DFT results

HSE predicts that cubic LaPtSb (F$\bar{4}$3m, No. 216) has a computed direct band gap of 0.78 eV and a computed band gap with SOC of 0.57 eV. r²SCAN+D3(BJ) predicts that Hf2TaSe4Te2 (P3m1) (+1% uniaxial strain along [1-100], other dimensions held) has a mean density of states in a window of roughly ±0.2 eV centred on E$_F$ of 0.355 states/eV per atom, a total energy per atom referenced to zero strain of 0.907 meV/atom and a uniaxial stress σ (positive in tension) of 1.104 GPa. r²SCAN+rVV10 gives tetragonal Ta$_2$MoNi (P4/mmm, No. 123) an atomic volume of 15 Å³ per atom. r²SCAN gives orthorhombic LaAuIn (Pnma, No. 62) a density of electronic states at ε$_F$ of 0.77 per eV per atom. r²SCAN gives rhombohedral Ta$_2$Co$_3$Cu (R$\bar{3}$m, No. 166) (remark: doubtful: the cells may be in different spin or electronic states, so their differences needn't come from the stated change) a wavenumber of the lowest-lying optical phonon at the Brillouin zone centre (negative if imaginary) of -74.84 cm⁻¹. HSE gives the (001) surface of monoclinic BiSe$_2$ (bismuth diselenide) (C2/m, No. 12) (top layer Se, then Bi, from the bulk band edges) a VBM depth below vacuum of 5.1 eV. r²SCAN gives rhombohedral Co$_3$Ni (R$\bar{3}$m, No. 166) an interband part of Im ε(ω) at a photon energy of 3 eV of 18 and an interband part of Im ε(ω) at a photon energy of 5 eV of 4.0. r²SCAN+rVV10 gives monoclinic Na$_3$AlSe$_3$ (P2$_1$/c, No. 14) an energy above hull (E$_{hull}$) of 0.0 meV/atom, an energy of cohesion of 3.45 eV per atom and a crystallographic density D$_x$ of 3.19 g/cm³. r²SCAN+rVV10 gives (NH4)2Cu(PO3F)2·2H2O (C2/m) a magnetization M of 0.0 μ_B/atom. r²SCAN predicts that Ru4PtGa5 (P4/mmm) has a ρλ figure of merit along the worst transport axis of 18.8 ×10⁻¹⁶ Ω m² and a spin polarisation of the current of -1 %. r²SCAN + spin-orbit coupling gives electrons as charge carriers in trigonal K$_3$NaCr$_2$O$_8$ (P$\bar{3}$m1, No. 164) (remark: The electrons are so heavy that they may hop rather than move in bands, which the calculation assumes) a peak thermoelectric power factor per relaxation time at 300 K of 9.4 ×10¹⁰ W/(m K² s), a peak thermoelectric power factor per relaxation time at 600 K of 9.3 ×10¹⁰ W/(m K² s) and a peak thermoelectric power factor per relaxation time at 900 K of 8.1 ×10¹⁰ W/(m K² s). GW (G0W0 from r²SCAN) predicts that orthorhombic InNbO$_4$ (indium niobate) (Pnc2, No. 30) has a computed E$_g$ of 5.2 eV. r²SCAN predicts that Hf4ZnC2 (Cmcm) has a shortest Hf–C distance of 2.26 Å and a shortest Hf–Zn distance of 2.67 Å. r²SCAN + spin-orbit coupling gives p-type transport in rhombohedral GeP$_3$ (germanium triphosphide) (R$\bar{3}$m, No. 166) (remark: The undoped crystal's own electrons and holes change the coefficient by 10 μV/K or more up to 10²¹ per cm³ at 300 K, up to 10²¹ at 600 K and up to 10²¹ at 900 K, and the second set's often at heavier doping and lower temperature too. Those values hang on the overlap, and on giving electrons and holes the same relaxation time. r2SCAN can close a real gap. HSE06 gives these bands no gap) a peak thermoelectric power factor per relaxation time at 300 K of 0.34 ×10¹⁰ W/(m K² s), a peak thermoelectric power factor per relaxation time at 600 K of 1.3 ×10¹⁰ W/(m K² s) and a peak thermoelectric power factor per relaxation time at 900 K of 3.1 ×10¹⁰ W/(m K² s). r²SCAN gives cubic TiTaCrIr (F$\bar{4}$3m, No. 216) a modulus of elasticity in shear of 109 GPa, an E of 284 GPa, a negative ratio of transverse to axial strain of 0.31, a crystallographic density D$_x$ of 13.3 g/cm³, a bulk modulus (K) of 245 GPa and a universal elastic anisotropy (A$_U$) of 0.43. r²SCAN gives NaMgAl(SO4)3 (R3c) an average Na Bader charge of 0.91 e, an average Mg Bader charge of 1.79 e, an average Al Bader charge of 2.64 e, an average S Bader charge of 4.17 e and an average O Bader charge of -1.49 e. HSE gives trigonal Nb$_2$VTe$_2$Se$_4$ (P3m1, No. 156) a computed E$_g$ of 0.0 eV. HSE predicts that the (011) surface of triclinic C$_{16}$H$_{12}$MnN$_2$O$_4$ (P$\bar{1}$, No. 2) (top layer NH, then H (out of CH), C, C, 2 C (out of C$_2$H) and H, from the bulk band edges) has a VBM depth below vacuum of 6.8 eV. r²SCAN+rVV10 predicts that triclinic TiSeF$_8$ (P$\bar{1}$, No. 2) has a magnetization M of 0.0 μ_B/atom. r²SCAN+rVV10 predicts that monoclinic Sn$_2$P$_2$Se$_6$ (tin selenohypodiphosphate) (Pc, No. 7) has an atomic volume of 26 Å³ per atom. In experiments on Sn2P2Se6 (P21/c), the volume is 25.23 Å³/atom (diffraction). r²SCAN+rVV10 predicts that Na3USn2Se6 (C2/m) has an energy of cohesion of 3.83 eV per atom, a crystallographic density D$_x$ of 5.41 g/cm³ and an E$_{form}$ (SOC) of -1.117 eV per atom. r²SCAN gives monoclinic K$_{14}$TlY$_{10}$Sc$_5$S$_{30}$ (C2/m, No. 12) a bulk modulus B of 49 GPa. G0W0 from r²SCAN (with r²SCAN's spin-orbit coupling added) predicts that HfMo2O8 (P-3m1) has a computed lowest direct energy gap at the G0W0 level including spin–orbit interaction of 5.59 eV and a lowest direct bandgap relative to the fundamental bandgap (one-shot GW with spin-orbit interaction) of 0.06 eV. r²SCAN+rVV10 gives tetragonal Cu$_2$GeTe$_4$ (I$\bar{4}$2m, No. 121) a N(E$_F$) including spin-orbit coupling of 0.47 per eV per atom. r²SCAN with HSE06 band edges predicts that the point defect V$_{Cd}$ in tetragonal Mg$_4$CdS$_5$ (I$\bar{4}$m2, No. 119) has a charge-state transition level (4+/3+) referenced to the VBM of 0.01 eV, a charge-state transition level (4+/3+) under the CBM of 3.73 eV, a charge-state transition level (3+/2+) referenced to the VBM of 0.06 eV, a charge-state transition level (3+/2+) under the CBM of 3.67 eV, a charge-state transition level (-/2-) referenced to the VBM of 2.10 eV and a charge-state transition level (-/2-) under the CBM of 1.64 eV. r²SCAN gives monoclinic MgZn$_2$(AsO$_4$)$_2$ (P2$_1$/c, No. 14) a phonon contribution to the Helmholtz free energy (T = 50 K) of 73 meV/atom, a phonon contribution to the Helmholtz free energy (T = 100 K) of 71 meV/atom, a phonon contribution to the Helmholtz free energy (T = 200 K) of 61 meV/atom, a phonon contribution to the Helmholtz free energy (T = 298 K) of 45 meV/atom, a phonon contribution to the Helmholtz free energy (T = 600 K) of -41 meV/atom and a phonon contribution to the Helmholtz free energy (T = 1000 K) of -209 meV/atom. r²SCAN+rVV10 predicts that monoclinic C$_4$H$_2$Cl$_2$N$_2$ (P2$_1$/c, No. 14) has a pressure derivative of the band gap of -124 meV/GPa, a computed bandgap volume deformation potential α$_V$ of 1.46 eV, a computed V(∂E$_g$^dir/∂V) of 1.39 eV and a bulk modulus (K) of 11.8 GPa. HSE gives rhombohedral Si$_4$GeSn$_3$ (R3m, No. 160) (-2% isotropic strain within the (0001) plane) a mean density of states in a window of roughly ±0.2 eV centred on E$_F$ of 0.143 states/eV per atom, a total energy per atom referenced to zero strain of 8.631 meV/atom and an average in-plane stress (tensile positive) of -2.574 GPa. r²SCAN+rVV10 and r²SCAN predicts that monoclinic C$_2$H$_3$CuN$_4$ (P2$_1$/c, No. 14) has a frequency of the strongest IR mode of 814 cm⁻¹, a maximum IR mode intensity of 250 km/mol, a sum of IR intensities of 2242 km/mol and a highest LO frequency of the IR-active modes of 3562 cm⁻¹. r²SCAN+rVV10 predicts that C$_{76}$Si$_{13}$H$_{11}$ glass (density 2.265 g/cm³) (remark: a learned potential made the glass) has a harmonic heat capacity at 500 K of 1.24 J/g·K and a harmonic heat capacity at 600 K of 1.37 J/g·K. r²SCAN+U gives monoclinic NbVMoO$_6$ (C2/c, No. 15) a Nb 4d electron count per atom (filled states) of 2.5, a centre of gravity of the occupied Nb 4d states with respect to the top of the valence band of -5.57 eV, a V 3d electron count per atom (filled states) of 3.1, a centre of gravity of the occupied V 3d states with respect to the top of the valence band of -2.66 eV, a Mo 4d electron count per atom (filled states) of 3.7 and a centre of gravity of the occupied Mo 4d states with respect to the top of the valence band of -4.12 eV. PET-OMat-S (machine-learned potential) gives chalcopyrite zinc silicon nitride (+2% isotropic strain within the (110) plane) (remark: without LO-TO splitting) a highest phonon wavenumber at q = 0 (without LO–TO splitting) of 830 cm⁻¹.